Simulation summary

| Formula | Symmetry | System | expt. | Method | Remark | Result |
|---|---|---|---|---|---|---|
| spinel CuRh₂S₄ | - | - | - | optB86b-vdW | - | magnetic moment per atom 0.00 μ_B/atom |
| CsCl-type RuSi | Pm-3m | - | - | r2SCAN | - | Ru 4d partial density of states at the Fermi level per eV per Ru atom 0.11; Si 3p partial density of states at the Fermi level per eV per Si atom 0.049 |
| Cd₂SeTe | P3m1 | biaxially strained by +1% in the (112̄0) plane | - | PBEsol | - | E_strain 1.175 meV/atom; mean in-plane stress (negative in compression) 0.673 GPa |
| Ag₂InBSe₄ | I4̄ | - | - | r²SCAN with spin–orbit coupling | The undoped crystal's own electrons and holes change the coefficient by 10 μV/K or more up to 10¹⁸ per cm³ at 900 K, and the second set's often at heavier doping and lower temperature too. Those values hang on the gap, and on giving electrons and holes the same relaxation time. r2SCAN usually makes a gap too narrow. HSE06 gives these bands a gap of 1.51 eV | intrinsic Seebeck coefficient at 600 K -576 μV/K; intrinsic Seebeck coefficient at 900 K -379 μV/K |
| Cs₂LiNF₆ | Fm3̄m | - | - | QSGW | - | calculated band-gap energy 6.19 eV |
| Hg₂Sb₃I | C2/c | - | - | r²SCAN+rVV10 | - | I-site V_zz -10.5 ×10²¹ V/m²; asymmetry parameter of the electric field gradient at I 0.24; unsigned quadrupole coupling constant (QCC) of I 174 MHz; highest I NQR frequency 51.6 MHz |
| CaIn2F6 | C2/c | - | - | r2SCAN | - | Ca-site V_zz 1.96 ×10²¹ V/m²; asymmetry parameter of the electric field gradient at Ca 0.03; unsigned quadrupole coupling constant (QCC) of Ca 1.93 MHz; highest Ca NQR frequency 0.413 MHz; In-site V_zz -19.4 ×10²¹ V/m²; asymmetry parameter of the electric field gradient at In 0.36 |
| AgSnGaF6 | P312 | -2% biaxial strain in the (11-20) plane | - | HSE06+BSE | - | binding energy of the lowest Q = 0 exciton 1.638 eV |
| CrTiAsO₆ | P3̄1c | - | - | r²SCAN+U | - | calculated band-gap energy 2.54 eV |
| Hf₃Zr₂As₂ | C2/m | - | - | r2SCAN | - | Hf 5d partial density of states at the Fermi level per eV per Hf atom 0.85; Zr 4d partial density of states at the Fermi level per eV per Zr atom 0.89; As 4s partial density of states at the Fermi level per eV per As atom 0.014; As 4p partial density of states at the Fermi level per eV per As atom 0.11 |
| SnV deposited on a-ZrO₂ | - | - | - | r²SCAN with HSE06 band edges | a learned potential made the glass; doubtful | φ_Bp 3.71 eV |
| Sc₂FePt₉ | P4/mmm | - | - | r2SCAN | - | N(E_F) with SOC 0.64 per eV per atom; spin-orbit-corrected cohesive energy E_coh 5.73 eV/atom |
| MgHgSe₂ | Pmn2₁ | gap: own, wavelength: 589, thickness: 500 | - | r2SCAN | - | calculated optical absorption edge minus bandgap 0.14 eV; calculated E_P at the smallest direct gap 2.82 eV; index of refraction at 589 nm 2.82; birefringence at a wavelength of 589 nm 0.119 |
| K₂YAcSe₄ | P2/m | - | - | r²SCAN+rVV10 | - | Y-site V_zz 1.94 ×10²¹ V/m²; asymmetry parameter of the electric field gradient at Y 0.22; Ac-site V_zz 11.7 ×10²¹ V/m²; asymmetry parameter of the electric field gradient at Ac 0.76 |
| BaCa₂ZnF₈ | P1̄ | - | - | r2SCAN | - | nearest-neighbour bond length d(Zn–F) 1.92 Å; nearest-neighbour bond length d(Ca–F) 2.25 Å; nearest-neighbour bond length d(Ba–F) 2.55 Å |
| Ti₂CoGa (110) surface | P4/mmm | d_slab = 9.8 Å | - | r2SCAN | - | D(E) averaged from about 0.2 eV below to about 0.2 eV above E_F 0.941 states/eV per atom |
| Sc₇Sn₃ | Immm | - | - | r2SCAN | - | bulk elastic modulus 73 GPa |
| TlSbB2O6 | Cc | - | - | r2SCAN | - | Bader partial charge averaged over Tl sites 0.84 e; Bader partial charge averaged over Sb sites 3.20 e; Bader partial charge averaged over B sites 2.42 e; Bader partial charge averaged over O sites -1.48 e |
| V₆N | P3̄1m | - | - | PBEsol | - | lowest q = 0 optical phonon frequency ν_opt (minus sign if imaginary) -70.83 cm⁻¹ |
| BaNbSbO₆ | P3̄1c | at a temperature of 600 K | - | r2SCAN | - | frequency at 50% cumulative lattice thermal conductivity 57 cm⁻¹; frequency at 90% cumulative lattice thermal conductivity 271 cm⁻¹ |
| La₃CuO₂S₃ | Pnma | - | volume = 19.20 Å³/atom (diffraction) | r²SCAN+D4 | - | volume 19.1 Å3/atom |
| sodium octafluoroprotactinate(V) | I4/mmm | - | - | r2SCAN | - | dE_g/dP 25.2 meV/GPa; calculated derivative of the band gap with respect to ln V -1.24 eV; calculated V(∂E_g^dir/∂V) -1.27 eV; bulk modulus of elasticity 49.1 GPa |
| Tl2CdGeS4 | I-42m | - | - | r²SCAN+rVV10 | - | dE_g/dP -69.7 meV/GPa; calculated derivative of the band gap with respect to ln V 2.43 eV; calculated V(∂E_g^dir/∂V) 2.43 eV; bulk modulus of elasticity 34.9 GPa |
| Ir₂Co₂SiGe | P4/nmm | superlattice with 2/2 periodicity | - | PBEsol | - | D(E) averaged from about 0.4 eV below to about 0.4 eV above E_F 1.167 states/eV per atom; spin polarization near the Fermi level -12.91 %; largest atomic spin magnetic moment 0.551 Bohr magnetons |